compound; space group; system; functional; remark; result; observed
TiV2Mn3; No. 123; -; r²SCAN; -; "J_s 0.18 T; spin polarization at E_F -24 %"; -
ordered Mg0.5Hg0.5O; No. 15; -; r²SCAN; -; "frequency of the highest phonon mode 708 cm⁻¹; highest zone-centre LO frequency 699 cm⁻¹; average phonon frequency ⟨ω⟩ 307 cm⁻¹; Debye temperature θ_D from the average phonon frequency 590 K; largest gap in the phonon spectrum 76 cm⁻¹; phonon zero-point energy E_ZP 57.2 meV/atom"; -
ZrRhPdZn; F-43m; -; r²SCAN; -; "NN Rh–Zn separation 2.74 angstrom; NN Zr–Pd separation 2.74 angstrom"; -
fergusonite lanthanum orthoniobate; -; nitrogen dopant on an oxygen site, site 8f at 0.24 0.47 0.18; r2SCAN with HSE06 band edges; -; "(2+/3+) charge transition level above the VBM 1.09 eV; (2+/3+) charge transition level below the CBM 4.27 eV"; -
W2Co3Ge; P63/mmc; partner: sapphire(0001); r2SCAN+rVV10; -; "work of adhesion to sapphire(0001) (r2SCAN+rVV10) 2.67 J/m2; r2SCAN+rVV10 ratio of work of adhesion on sapphire(0001) to work of cohesion 0.45"; -
GaAlS3; P21/m; -; r²SCAN; -; bandgap (r2SCAN, SOC not included) 2.06 eV; -
PbSnMgTe3; No. 15; C2 order with 71% unlike pairs; r²SCAN; -; hole conductivity effective mass (directional harmonic mean) 0.115 m0; -
YNiCuGa2; No. 119; -; r²SCAN; metallic, and in good metals electrons carry most of the heat; "bulk modulus divided by modulus of rigidity 3.19; speed of sound (longitudinal) 4.69 km s⁻¹; transverse sound velocity 2.20 km s⁻¹; average sound speed v_avg 2.48 km s⁻¹; characteristic Debye temperature Θ 290 K; minimum lattice thermal conductivity κ_min 0.78 W/mK"; -
Ca2Ni4RuGe3; No. 115; -; r²SCAN; -; ΔE_f -0.4 eV/atom; -
Co(BrO4)2·6H2O; P-3m1; -; r2SCAN+rVV10; -; atomic volume 10 A^3/atom; volume 10.53 Å³/atom (296 K, diffraction)
LiCaFeN2; No. 156; -; r2SCANh; -; "highest magnetic moment on any atom 3.46 μB; J_s 0.00 T; energy change from FM to the most stable non-FM ordering -268 meV per magnetic atom"; -
film of SnF4(001) [I4/mmm] on MoSe2(0001) [P6_3/mmc]; -; -; r2SCAN+rVV10 with HSE06 band edges; -; "ΔE_v (SnF4 relative to MoSe2) -5.60 eV; ΔE_c (SnF4 relative to MoSe2) -1.46 eV"; -